- LuFeTeO6 [P-31c]: r²SCAN+U antiferromagnetic ordering temperature 4.0 K, T_MFA 5.3 K, paramagnetic Curie–Weiss temperature -5.3 K, bandwidth of spin-wave excitations 0.68 meV, maximum spin-wave velocity 0.37 km s⁻¹, min. magnon speed 0.31 km s⁻¹
- NbC [P6̄m2]: DFT (PBEsol) single-crystal elastic constant C13 144.1 GPa, single-crystal elastic constant C33 724.5 GPa, single-crystal elastic constant C44 46.52 GPa, Poisson's ratio ν_H in the Hill approximation 0.334 [experiment: NbC (Fm-3m): Poisson's ratio 0.22 (experiment of Brown et al. 1966)]
- In₄NP₂As [P4̄m2], ordered Pmm2 structure with 57% unlike-atom pairs: HISS calculated bandgap energy 0.62 eV
- SnCuZr [Pnma]: r2SCAN meta-GGA mean imaginary dielectric constant ε₂ due to interband transitions at wavelengths of 800 to 2500 nm 25
- In₂PtPd₅ [Pbam]: r2SCAN meta-GGA ħω_p (intraband, unscreened) 4.61 eV, minimum unscreened plasma energy over polarizations 4.52 eV, plasmonic quality factor −ε_1/ε_2 at 633 nm 0.37, solar-weighted absorptance of an optically thick sample 36 %, visible transmittance T_vis at a film thickness of 10 nm 19 %, hyperbolic window width 0.00 eV
- Ba2UO2(PO4)2 [P-1], electrons: HSE06 + spin-orbit coupling (remark: The electrons are so heavy that they may hop rather than move in bands, which the calculation assumes) (S²σ/τ)_max at T = 300 K 0.19 ×10¹⁰ W/(m K² s), (S²σ/τ)_max at T = 600 K 0.11 ×10¹⁰ W/(m K² s), (S²σ/τ)_max at T = 900 K 0.077 ×10¹⁰ W/(m K² s)
- La₇GeBi₂N₂ [I4/mmm]: r²SCAN+rVV10 reflectance trough wavelength 720 nm, reflectivity at the dip 33 %
- Cu3Au-type Pt₃Ni: r2SCAN meta-GGA crystal density 18.70 g/cm³, decomposition energy ΔE_d (compound minus competing phases) 15 meV per atom, cohesive energy 5.49 eV per atom, electronic DOS g(E_F) 1.30 per eV per atom
- Fe3Zn4 [I4/mmm]: r2SCAN meta-GGA reflectance trough wavelength 460 nm, reflectivity at the dip 49 %
- Al₄Ga [I4/mmm]: r2SCAN meta-GGA small-sphere absorption in water over the 400–700 nm range 2.3 μm²/μm³, small-sphere absorption in water over the 700–1350 nm range 0.95 μm²/μm³
- PbCdO₃ [R3̄], in the unit cell of CdSnO₃: SevenNet-0 (machine-learned potential) (remark: without LO-TO splitting) maximum zone-center phonon frequency (no LO-TO splitting) 559 1/cm
- MgCa₄Se₅ [R3̄m]: r²SCAN+rVV10 in-plane (ab) hole effective mass 0.97 m_e, hole effective mass along the c axis 0.57 m_e